{"compound": "Zr0.6Y0.4O1.8 glass", "method": "r²SCAN+rVV10", "remark": "a learned potential made the glass", "c_v (harmonic, 500 K) [J g⁻¹ K⁻¹]": 0.530, "c_v (harmonic, 600 K) [J g⁻¹ K⁻¹]": 0.546}
{"compound": "rhombohedral Pt5Cu3", "space_group": "R-3m", "system": "Va_Cu[0] defect, 32-site supercell", "method": "r²SCAN+SOC", "density of states within about 0.4 eV of the Fermi energy [states/eV per atom]": 0.734}
{"compound": "monoclinic CoNi", "space_group": "C2/m", "method": "DFT (r2SCAN)", "volume [Å3/atom]": 10.6}
{"compound": "monoclinic C2H4N6O2", "space_group": "C2/c", "method": "hybrid DFT (HSE06)", "calculated smallest direct band-gap energy E_g,dir [eV]": 2.85, "calculated SOC-corrected band gap [eV]": 2.80}
{"compound": "(001) monoclinic CaFe15As32 surface", "space_group": "C2/m", "method": "DFT (r2SCAN)", "surface energy per unit area [J m-2]": 0.89}
{"compound": "Na2HP3O9", "space_group": "P-1", "method": "DFT (r2SCAN)", "volume [Å3/atom]": 11.9, "measured": "volume 12.55 Å³/atom (diffraction)"}
{"compound": "LaFeGa5", "space_group": "P4/mmm", "method": "PET-OMat-S (machine-learned potential)", "remark": "not the ground state", "c44 [GPa]": 53.76, "Poisson's ratio ν_H in the Hill approximation": 0.222, "aggregate compressional wave velocity V_P [km s⁻¹]": 4.547, "isotropic aggregate V_S [km s⁻¹]": 2.718, "Debye temperature Θ_D from the average sound velocity [K]": 335.0}
{"compound": "C14H15NO4", "space_group": "C2/c", "method": "r²SCAN+rVV10", "mean Bader atomic volume of carbon [Å³]": 10.1, "mean Bader atomic volume of hydrogen [Å³]": 5.0, "mean Bader atomic volume of oxygen [Å³]": 17.1, "mean Bader atomic volume of nitrogen [Å³]": 16.1}
{"compound": "LaAgOTe", "space_group": "P4/nmm", "method": "r²SCAN with spin–orbit coupling", "Seebeck coefficient along a at zero doping and T = 900 K [μV/K]": 587, "Seebeck tensor component S_cc at 900 K without doping [μV/K]": -726}
{"compound": "tetragonal YMn4Ga4Al4", "space_group": "I4/mmm", "method": "DFT (r2SCAN)", "NN Mn–Al separation [Å]": 2.56, "NN Mn–Ga separation [Å]": 2.67, "NN Y–Ga separation [Å]": 2.96}
{"compound": "2H-MoS2", "space_group": "P63/mmc", "system": "Br on S's site", "method": "DD-RSH-CAM", "(+/0) CTL above the VBM [eV]": 0.88, "donor ionization energy (+/0) [eV]": 0.60, "acceptor ionization energy (0/−) [eV]": 1.41, "(0/−) CTL below the CBM [eV]": 0.06}
{"compound": "HfZnBi", "space_group": "I4/mmm", "system": "on the lattice of TiZnBi", "method": "DFT (PBEsol)", "lowest zone-center optical phonon frequency (negative if imaginary) [cm-1]": 68.25}
{"compound": "orthorhombic MgZnGa2Al2O8", "space_group": "Imm2", "method": "mTASK", "median photon energy hν for optical transitions [eV]": 14.41}
{"compound": "cubic HgAl2S4", "space_group": "Fd-3m", "method": "DFT (r2SCAN)", "volume [Å3/atom]": 19.6, "measured": "HgAl2S4 (I-4): volume 22.07 Å³/atom (diffraction)"}
{"compound": "trigonal AcRhRuO6", "space_group": "P312", "method": "DFT (r2SCAN)", "n(Rh 4d) per atom summed over filled states": 7.0, "occupied Rh 4d band center relative to the Fermi level [eV]": -3.34, "n(Ac 6d) per atom summed over filled states": 0.9, "occupied Ac 6d band center relative to the Fermi level [eV]": -4.27, "n(Ac 5f) per atom summed over filled states": 0.4, "occupied Ac 5f band center relative to the Fermi level [eV]": -3.62}
{"compound": "monoclinic Ba5LaS6", "space_group": "C2/m", "method": "r²SCAN+rVV10", "shear modulus G [GPa]": 29.2, "Young's modulus [GPa]": 73.9, "Poisson coefficient": 0.26, "theoretical density [g/cc]": 4.55, "inverse volume compressibility [GPa]": 52.1, "Ranganathan–Ostoja-Starzewski anisotropy index": 1.1}